Computed values

Compound	Space group	System	lab value	Functional	Remark	Result
Ba3BAsS7	Pnma	-	-	r2SCAN+rVV10	-	volume per atom 26.0 A^3/atom
Y₂S₂Te	Immm	-	-	DFT (LDA)	-	volume per atom 28.1 A^3/atom
K₂PrBr₅	Pnma	-	-	r2SCAN+rVV10	-	u_rms(K) along a at 298 K 0.167 angstrom; u_rms(K) along b at 298 K 0.153 angstrom; root-mean-square displacement of potassium along the c axis at 298 K 0.173 angstrom; u_rms(Pr) along a at 298 K 0.129 angstrom; u_rms(Pr) along b at 298 K 0.107 angstrom; root-mean-square displacement of praseodymium along the c axis at 298 K 0.117 angstrom
AlGaN₂ (100) (Pmc2₁) [wurtzite (11-20)]/Ga₂AsP (100) (P4̄m2) [zincblende (110)]	-	-	-	r2SCAN+rVV10	-	work of separation W_sep 1.37 J/m²; shortest interfacial contact distance 1.79 angstrom; interface dipole (ID) -0.27 eV
YIr₂GaB	Cmcm	-	-	DFT-r2SCAN	-	unscreened plasma energy of the conduction electrons 3.68 eV; lowest bare plasma energy over all polarisations 2.97 eV; energy of the lowest-lying plasmon 16.50 eV; solar absorptance at zero transmittance 47 %; daylight transmittance of a 10 nm film 29 %; hyperbolic spectral bandwidth Δ(ħω) 0.00 eV
ilmenite-type magnesium metasilicate	-	Yb_{Mg}, in the growth that favours it most	-	r2SCAN with HSE06 band edges	-	formation energy ΔE_f with the Fermi level at the center of the bandgap 1.63 eV
Rb2CuBr5	I4mm	-	-	r2SCAN+rVV10	-	ΔE(VB1–VB2) 0.08 eV
SrLaGa₃O₇	Cmm2	-	-	DFT-r2SCAN	-	maximum squared thickness-shear coupling factor 4.9 %; maximum e_31,f of a clamped film 0.66 C/m²; energy harvesting figure of merit in the optimum orientation 3.8 GPa
Sr₆RhZn	Amm2	-	-	DFT-r2SCAN	-	average Bader volume of Sr 46.3 Å^3; average Bader volume of Rh 42.0 Å^3; average Bader volume of Zn 34.7 Å^3
NaLaMn₂O₆	Pmma	-	-	r2SCAN+U	-	maximum magnetic moment on an individual atom 2.43 Bohr magnetons; saturation magnetisation μ_0M_s 0.00 T; energy gain of the FM state over the most stable alternative spin configuration -49 meV per magnetic atom
Hf3Te2	I4/mmm	-	-	Ziman's formula (on r2SCAN's electron-phonon coupling, with PBEsol's spin-orbit correction)	-	temperature coefficient of the phonon-limited resistivity at 300 K (r2SCAN, with any spin-orbit correction) 0.342 % per K
La₂Pd₃PtSn₂	P3m1	-	-	DFT-r2SCAN	-	bare plasma frequency ω_pl 4.77 eV; rms electron group velocity at E_F 5.77 ×10⁵ m/s; λ × ρ_0 13.5 ×10⁻¹⁶ Ω m²; minimum unscreened plasma frequency 3.66 eV; highest plasma frequency ω_p in any direction 5.24 eV; figure of merit ρλ along the optimal transport axis 11.5 ×10⁻¹⁶ Ω m²
Sc2Zr2CBi2	I4/mmm	-	-	DFT-r2SCAN	-	average Bader volume of Sc 13.2 Å^3; average Bader volume of Zr 15.9 Å^3; average Bader volume of C 15.0 Å^3; average Bader volume of Bi 41.1 Å^3
ordered MgTe₀.₇₅S₀.₂₅	Pmn2₁	F_{S}, in the growth that favours it most	-	r2SCAN+rVV10 with HSE06 band edges	-	formation energy ΔE_f with the Fermi level at the center of the bandgap 1.17 eV
NbCoZn	P6̄2m	-	-	DFT-r2SCAN	-	unsigned quadrupole coupling constant (QCC) of Zn 5.43 MHz; position of the highest-frequency peak in the zinc NQR spectrum 1.52 MHz
AgGa	Pm3̄m	-	volume = 15.94 Å³/atom (diffraction)	DFT-r2SCAN	-	volume per atom 17.3 A^3/atom
CuHgInTe3	Cm	-	-	MACE-MPA-0 (machine-learned potential)	-	ΔE_f -0.26 eV/atom
NaO (0001) (P6̄2m)/V₂O₅ (001) (P2₁/m)	-	-	-	r2SCAN+rVV10	-	work of separation W_sep 0.886 J/m²; shortest interfacial contact distance 2.23 angstrom; interface dipole (ID) -3.73 eV
C₈H₁₀O₄	P1̄	-	-	r2SCAN+rVV10	-	effective electron mass at 9° to the a* axis 0.88 m_0; conduction-band effective mass at 16° from the c axis 3.0 m_0; electron effective mass at 16° from the normal to the ac plane 21 m_0
Sr₅Zr₃F₂₂	P2₁2₁2	-	-	DFT-r2SCAN	-	static dielectric constant 10.4
Mg₈NiZn₂	C2/m	-	-	DFT-r2SCAN	metallic, and in good metals electrons carry most of the heat	ratio of bulk modulus to shear modulus 1.78; speed of longitudinal sound waves 5.38 km/s; transverse sound velocity 3.05 km/s; Debye sound velocity v_D 3.39 km/s; T_D 378 K; κ_ph,min 0.90 W m⁻¹ K⁻¹
scheelite-type yttrium orthovanadate	I4₁/a	at 300 K	-	DFT-r2SCAN	-	cubic force at classical thermal amplitudes (% of harmonic) 14; 4ph percentage of the scattering rate of heat-carrying modes 3; Wigner coherence term as a percentage of total κ_L 5
CsTlCaBr₆	P312	-	-	r2SCAN+rVV10	-	m_e* (∥ ab) 1.1 m_0; m_e*[001] 1.2 m_0
calcium orthostannate	Imma	Li_{Ca}, site 4e at 0 0.25 0.61	-	r2SCAN with HSE06 band edges	further charges may be stable	zero-phonon line energy E_ZPL for capture of an electron by the defect with charge 0 2.63 eV; E_rel (e⁻ capture at q = 0) 1.13 eV; average phonon energy ⟨ħω⟩ for electron trapping at a defect of charge 0 52 meV; lower limit on the Huang–Rhys factor for electron capture by a center of charge 0 21.5; classical ΔE_b for nonradiative electron capture at charge 0 0.50 eV; free-to-bound emission peak (radiative electron capture, initial q = 0) 1.50 eV